BiI3-type FeCl3; r2SCAN+U+rVV10; density: 2.92 g/cm³; energy above competing phases: -102 meV/atom [lab value: density = 2.898 g/cm³ (298 K)]
antifluorite K2Se (Fm-3m, cubic); DFT-PBEsol; volume: 36.4 Å³ per atom [lab value: volume = 37.69 Å³/atom (diffraction)]
Cu3O4 (P21/c, monoclinic); a learned potential, which relaxed it where DFT didn't; volume, as a learned potential alone relaxes it: 10.98 Å³ per atom; formation energy, as a learned potential alone relaxes it: -0.536 eV per atom; energy above rivals, as a learned potential alone relaxes it: 127 meV per atom
ZnTc2O6 (P42/mnm, tetragonal); DFT (r2SCAN); energy of formation: -1.57 eV per atom
TaAu2 (Immm, orthorhombic); PBEsol with the coupling to phonons; Sommerfeld coefficient γ: 3.56 mJ/(mol K²)
Ga2InN3 (I-4m2); optB88-vdW; hole mass (harmonic mean over directions): 0.174 m_e
ordered K0.5Na0.5BH4 (R-3m, rhombohedral); the RPA on formation and cohesion (on PBE's orbitals); cohesive energy by the RPA: 3.04 eV per atom; formation energy by the RPA: -0.41 eV per atom
LaAgCd (P-62m, hexagonal); DFT (r2SCAN); logarithmic mean energy of the phonons that couple in r2SCAN: 8.3 meV; London penetration depth without defects in r2SCAN: 76 nm; coherence length without defects in r2SCAN: 71 nm; spread of the superconducting gap over the Fermi surface in r2SCAN: 31 %; product of λ and the phonons' mean square energy in r2SCAN: 73 meV²; thermodynamic critical field at 0 K: 47 mT
HFeO2 (Pmn21, orthorhombic); DFT (LDA); net moment: 0.25 μB per atom
Ca2SBr2 (R-3m, rhombohedral); r2SCAN+rVV10; holes' distance to the next band at their edge: 0.12 eV; electrons' least distance to the next band, among the states near their edge: 1.61 eV; holes' least distance to the next band, among the states near their edge: 0.03 eV; mean mass of the heavier carrier: 1.19 mₑ; ratio of the heavier carrier's mean mass to the lighter one's: 1.38
TiPtZn2 (Fm-3m, cubic); r2SCAN+rVV10, for the best-conducting or the mean polarisation; energy of the lowest plasmon for the best-conducting or the mean polarisation: 12.89 eV
Al3BC3 (P63cm, hexagonal); a switching path (energies and Berry phases in r2SCAN); ideal switching field: 4.4 MV/cm